Calculated properties

r2SCAN gives BPd₃Y (#99) an average volume per atom of 16 Å3/atom.
r2SCAN+U+rVV10 gives Co(H₂PO₂)Cl·H₂O (#61) an average volume per atom of 11 Å3/atom. Experimentally, it has a volume of 11.50 Å³/atom (diffraction).
r2SCAN+rVV10 gives AsBaBiCa₂ (#99) an average volume per atom of 40 Å3/atom.
LDA gives Co₄Nb₅W (#123) an average volume per atom of 14 Å3/atom.